strontium nitride bromide (Sr2NBr) (space group R-3m) by DFT (r2SCAN) -> lattice vibrational entropy at 50 K 16.4 J/(mol K), lattice vibrational entropy at 100 K 51.2 J/(mol K), lattice vibrational entropy at 200 K 104.8 J/(mol K), lattice vibrational entropy at 298 K 140.8 J/(mol K), lattice vibrational entropy at 600 K 208.0 J/(mol K), lattice vibrational entropy at 1000 K 258.4 J/(mol K)
BaBiCr2O8 (space group C2/m) by r2SCAN+U -> energy above the convex hull 122 meV/atom, density of states at the Fermi level 0.29 per eV per atom, bare Sommerfeld coefficient 8.2 mJ/(mol K²), calculated density 4.51 g/cm³, ΔH_f (incl. SOC) -1.939 eV/atom
La5Si2As (space group I4/mcm) by DFT (r2SCAN) -> energy above the convex hull 43 meV/atom, crystal binding energy relative to isolated atoms 4.85 eV/atom, density of states at the Fermi level 0.67 per eV per atom, bare Sommerfeld coefficient 12.72 mJ/(mol K²), calculated density 6.06 g/cm³
Rb2UWSb2O12 (space group C2/m), element: Rb by r2SCAN, harmonic, at constant volume -> isochoric heat capacity at 298 K from r2SCAN harmonic lattice dynamics 349 J/(mol K)
Ti2PtAl3 (space group Cmmm) by PBEsol+DMFT -> Sommerfeld coefficient γ 12.984 mJ/(mol K²)
CrMnFeGa (space group F-43m) by DFT (r2SCAN) -> energy above the convex hull 98 meV/atom, crystal binding energy relative to isolated atoms 3.59 eV/atom, density of states at the Fermi level 0.62 per eV per atom, bare Sommerfeld coefficient 5.88 mJ/(mol K²), calculated density 7.54 g/cm³
Sr3Rh2Ga9 (space group Immm) by DFT (r2SCAN) -> energy above the convex hull 77 meV/atom, crystal binding energy relative to isolated atoms 3.53 eV/atom, density of states at the Fermi level 0.33 per eV per atom, bare Sommerfeld coefficient 10.8 mJ/(mol K²), calculated density 6.41 g/cm³
YMn3Ga9 (space group C2/m), on the lattice of YMn3Al9 by PBEsol+DMFT -> Sommerfeld coefficient γ 46.84 mJ/(mol K²)
LaYCo10 (space group Pmmm) by DFT (r2SCAN) -> energy above the convex hull 45 meV/atom, crystal binding energy relative to isolated atoms 4.63 eV/atom, density of states at the Fermi level 0.67 per eV per atom, bare Sommerfeld coefficient 18.8 mJ/(mol K²), calculated density 7.91 g/cm³
CoRh12Pt3 (space group P4/mmm) by DFT (r2SCAN) -> energy above the convex hull 26 meV/atom, crystal binding energy relative to isolated atoms 5.45 eV/atom, density of states at the Fermi level 1.32 per eV per atom, bare Sommerfeld coefficient 49.6 mJ/(mol K²), calculated density 14.02 g/cm³, ΔH_f (incl. SOC) -0.013 eV/atom
SrCaFe(PO4)2 (space group P-1) by r2SCAN+U -> molar heat capacity at constant volume at 50 K 39 J/(mol K), molar heat capacity at constant volume at 100 K 101 J/(mol K), molar heat capacity at constant volume at 200 K 179 J/(mol K), molar heat capacity at constant volume at 298 K 224 J/(mol K), molar heat capacity at constant volume at 600 K 286 J/(mol K), molar heat capacity at constant volume at 1000 K 308 J/(mol K)
Sr3Ir2Sb4 (space group C2/m) by r2SCAN+rVV10 -> energy above the convex hull 118 meV/atom, crystal binding energy relative to isolated atoms 4.33 eV/atom, density of states at the Fermi level 0.38 per eV per atom, bare Sommerfeld coefficient 8.10 mJ/(mol K²), calculated density 7.78 g/cm³, ΔH_f (incl. SOC) -0.739 eV/atom
Sc2Ti6N (space group Fm-3m), -3% uniaxial strain along [001] by PBEsol+DMFT -> Sommerfeld coefficient γ 36.585 mJ/(mol K²)
YRu2Cd3 (space group P6/mmm), at 20 GPa by PBEsol+DMFT -> Sommerfeld coefficient γ 17.262 mJ/(mol K²)
barium metasilicate (BaSiO3) (space group R-3m) by DFT (r2SCAN) -> molar heat capacity at constant volume at 50 K 13.0 J/(mol K), molar heat capacity at constant volume at 100 K 34.5 J/(mol K), molar heat capacity at constant volume at 200 K 69.5 J/(mol K), molar heat capacity at constant volume at 298 K 90.5 J/(mol K), molar heat capacity at constant volume at 600 K 114.0 J/(mol K), molar heat capacity at constant volume at 1000 K 120.5 J/(mol K) [measured: BaSiO3 (P212121): heat capacity 90 J/(mol K) (298 K, National Bureau of Standards tables value)]
delafossite copper aluminum dioxide (CuAlO2) (space group R-3m), element: Cu by r2SCAN+U, harmonic, at constant volume -> phonon heat capacity at 298 K in the harmonic approximation (r2SCAN+U) 70.0 J/(mol K)
BaZn2GaAl (space group I-4m2) by DFT (r2SCAN) -> energy above the convex hull 51 meV/atom, crystal binding energy relative to isolated atoms 2.60 eV/atom, density of states at the Fermi level 0.40 per eV per atom, bare Sommerfeld coefficient 4.75 mJ/(mol K²), calculated density 5.49 g/cm³
NaCl-type thorium nitride (ThN) by DFT (PBEsol) -> mean linear thermal expansivity at 300 K 5.633 10⁻⁶/K, Grüneisen constant γ at 300 K 1.475, molar heat capacity at constant pressure and 300 K 45.26 J/(mol K), S(298.15 K) 57.00 J/(mol K) [measured: linear thermal expansion coefficient 7.38 10⁻⁶/K (rock salt), heat capacity 45.1 J/(mol K) (300 K, low-temperature calorimetry), standard entropy 56.06 J/(mol K) (298.15 K, National Bureau of Standards selected value)]
Y3Mg2Au3Zn (space group Amm2) by DFT (r2SCAN) -> energy above the convex hull 0.0 meV/atom, crystal binding energy relative to isolated atoms 3.80 eV/atom, density of states at the Fermi level 0.68 per eV per atom, bare Sommerfeld coefficient 14.49 mJ/(mol K²), calculated density 8.19 g/cm³, ΔH_f (incl. SOC) -0.776 eV/atom
Sr3Nb2CS4 (space group C2/c) by PET-OMat, harmonic, at constant volume, on a structure that the potential relaxed and DFT didn't -> harmonic heat capacity at 298 K by a learned potential 224 J/(mol K)
ScZr2C2 (space group Immm) by DFT (r2SCAN) -> energy above the convex hull 58 meV/atom, crystal binding energy relative to isolated atoms 6.90 eV/atom, density of states at the Fermi level 0.43 per eV per atom, bare Sommerfeld coefficient 5.00 mJ/(mol K²), calculated density 5.32 g/cm³
MnPt5Ge (space group P4/mmm) by DFT (r2SCAN) -> energy above the convex hull 0.0 meV/atom, crystal binding energy relative to isolated atoms 5.55 eV/atom, density of states at the Fermi level 0.54 per eV per atom, bare Sommerfeld coefficient 8.96 mJ/(mol K²), calculated density 16.66 g/cm³, ΔH_f (incl. SOC) -0.443 eV/atom
FeIr2Pt (space group I-4m2) by DFT (r2SCAN) -> energy above the convex hull 73 meV/atom, crystal binding energy relative to isolated atoms 6.26 eV/atom, density of states at the Fermi level 0.62 per eV per atom, bare Sommerfeld coefficient 5.88 mJ/(mol K²), calculated density 18.75 g/cm³, ΔH_f (incl. SOC) -0.107 eV/atom
HfTi2N (space group Cmmm) by PBEsol+DMFT -> Sommerfeld coefficient γ 3.880 mJ/(mol K²)